- orthorhombic MoSr3N4 (Pbca): r²SCAN calculated direct gap E_g^dir 2.60 eV
- hexagonal Sr5As3Cl (P63/mcm): HSE calculated direct gap E_g^dir 1.17 eV
- B2 cesium bromide, structure relaxed with r2SCAN+rVV10: HSE calculated direct gap E_g^dir 5.78 eV [expt.: band gap 7.3 eV]
- monoclinic BiLaNa2Se4 (P2/m): HSE calculated direct gap E_g^dir 2.47 eV, calculated band-gap energy (incl. SOC) 1.71 eV, calculated min. direct gap (incl. SOC) 2.00 eV